Simulation summary

PdP3 in Im-3 by DFT-r2SCAN => reflectivity (450 nm) 51 %, reflectivity (550 nm) 57 %, reflectivity (633 nm) 50 %, reflectivity (650 nm) 48 %
tetragonal HgSe in P4<sub>2</sub>/mnm, tetragonal by DFT-HSE06 => mean atomic volume 31 Å³ per atom; vs experiment: HgSe (F-43m): volume 28.07 Å³/atom (diffraction)